Calculated properties

Task: estimate the HSE06 hybrid DFT result for tetragonal K2CuTaSe4 in No. 111.
Answer: calculated minimum direct band gap 3.01 eV, volumetric mass density 2.82 g/cm³ and E_hull (compound itself excluded from the hull) 43 meV per atom

Q: What does r2SCAN meta-GGA give for cubic HfNi5 in No. 216?
A: The magnetic moment per atom is 0.24 μB/atom.

Task: estimate the DFT (PBEsol) result for Au2Na in Fd-3m.
Answer: calculated band gap 0.00 eV

Task: estimate the DFT (PBE) result for cubic PtZn in No. 221.
Answer: volumetric mass density 14.83 g/cm³, cohesive energy 3.83 eV/atom and density of states at the Fermi level 0.50 per eV per atom

Q: What does DFT (PBEsol) give for KAlF4 in P4/mbm?
A: The εs is 8.8.

Task: estimate the WC result for trigonal CdZn2Sb2 in No. 164.
Answer: calculated band gap 0.00 eV

Q: What does DFT (PBEsol) give for hexagonal LuAuGe in No. 186 (+4.5% biaxial strain in the (0001) plane, other dimensions held) (remark: doubtful)?
A: The 300 K lattice-scattering resistivity in the basal plane is 52.29 μΩ·cm, the c-axis resistivity due to electron-phonon scattering at 300 K is 124.6 μΩ·cm, the electron-phonon coupling constant λ is 0.155 and the electronic MFP λe (T = 300 K) is 13.58 nm.
In experiments on unstrained LuAuGe (P63mc), the resistivity is 90 μΩ cm (polycrystal, 300 K).

Task: estimate the r2SCAN meta-GGA result for hexagonal TaMoN2 in No. 187.
Answer: volumetric mass density 12.11 g/cm³, cohesive energy 6.61 eV/atom and density of states at the Fermi level 0.46 per eV per atom

Q: What does r2SCAN+rVV10 give for hexagonal YNbN2 in No. 194?
A: The average volume per atom is 12.1 Å³/atom.

Task: estimate the DFT (PBEsol) result for BaPo(BO3)2 in R-3.
Answer: volumetric mass density 5.43 g/cm³

Task: estimate the DFT (PBE) result for cubic Rb2HoIO6 in No. 225.
Answer: formation energy -1.61 eV/atom

Q: What does HSE06 (with PBE's spin-orbit coupling added) give for Rb2AgIrCl6 in Fm-3m (gap: HSE06, wavelength: 589, thickness: 500)?
A: The calculated band gap indirectness with SOC (E_dir − Eg) is 0.00 eV.

Q: What does r2SCANh give for rhombohedral Na2TlIrF6 in No. 146?
A: The formation energy is -2.28 eV/atom.

Task: estimate the r2SCAN meta-GGA result for tetragonal Hf2TaN4 in No. 139.
Answer: lowest of the three principal plasma energies 3.66 eV, flat-surface solar absorptance 58 %, quasi-static Q_LSPR (−ε1/ε2) at 633 nm 0.00, spectral reflectance at 633 nm 24 % and light transmittance τv of a layer of thickness 10 nm under daylight illumination 52 %

Task: estimate the r2SCAN+U+rVV10 result for orthorhombic InVCl3 in No. 74.
Answer: magnetic moment per atom 0.00 μB/atom

Q: What does band alignment in G0W0 (on r2SCAN's bands) give for a (010) slab of monoclinic PbTaF9 in No. 15?
A: The surface G0W0 ionization potential is 12.44 eV and the EA (G0W0, most stable surface) is 8.26 eV.

Q: What does a hybrid's calculation of manganese's light (HSE06 ΔSCF on r2SCAN+U's structure, scaled to measurement) give for langbeinite-type Cs2Mg2Mo3O12?
A: The Mn²⁺ photoluminescence (PL) energy is 1.59 eV.

Q: What does PET-MAD-S 1.6 (machine-learned potential) give for TiMo2 in I4/mmm?
A: The min. optical phonon freq. at Γ (imag. as negative) is 203.0 1/cm.

Q: What does r2SCAN meta-GGA give for ScRhBi in F-43m?
A: The magnetic moment per atom is 0.00 μB/atom.

Task: estimate the DFT (PBE) result for ScFeC in P-62m.
Answer: magnetic moment per atom 0.00 μB/atom

Q: What does r2SCAN meta-GGA give for orthorhombic HfBi in No. 63?
A: The magnetic moment per atom is 0.00 μB/atom.

Task: estimate the r2SCAN meta-GGA result for rhombohedral LiRaCl3 in No. 167.
Answer: magnetic moment per atom 0.00 μB/atom

Q: What does PBEsol with the coupling to phonons give for tetragonal LaPd2B2C in No. 139?
A: The linear specific heat coefficient is 7.14 mJ/(mol K²).

Task: estimate the MACE-MPA-0 (machine-learned potential) result for tetragonal Hf2GeSiO8 in No. 82.
Answer: average volume per atom 10.3 Å³/atom

Q: What does DFT (PBEsol) give for Ta2NbCN2 in P3m1?
A: The compression modulus is 333 GPa.

Q: What does r2SCAN+rVV10 give for orthorhombic Co2S2BrCl in No. 25?
A: The exfoliation energy normalised by in-plane area is 17.4 meV Å⁻², the depth of the highest occupied state below the vacuum level in an isolated layer is 6.42 eV, the 2D magnetization M2D of a freestanding layer is 0 μB per nm², the calculated smallest direct bandgap minus fundamental bandgap of an isolated layer is 0.00 eV and the calculated bulk-to-monolayer band-gap widening is 0.20 eV.

Task: estimate the PET-OMat-S (machine-learned potential) result for BeCuS2 in P-4m2 (remark: without LO-TO splitting).
Answer: maximum zone-center phonon frequency (no LO-TO splitting) 544 1/cm

Q: What does HSEsol give for monoclinic Ag3AuBr6 in No. 10?
A: The calculated band gap is 0.00 eV.

Task: estimate the r2SCAN meta-GGA result for orthorhombic Mg2FeAl3S8 in No. 44.
Answer: average volume per atom 18.6 Å³/atom

Task: estimate the r2SCAN meta-GGA result for a Cu dopant on a Co site (Cu_Co) in trigonal CoNi2Al3 in No. 164 (1 in 6).
Answer: DOS within ~0.4 eV of EF 0.516 states/eV per atom

Q: What does HSE06 hybrid DFT give for TlCdAsTe3 in Pc?
A: The calculated minimum direct band gap is 1.16 eV.

Task: estimate the r2SCAN meta-GGA result for rhombohedral Y3Fe7Ni2 in No. 166.
Answer: volumetric mass density 6.93 g/cm³, E_hull (compound itself excluded from the hull) 78 meV per atom, cohesive energy 4.58 eV/atom and density of states at the Fermi level 0.51 per eV per atom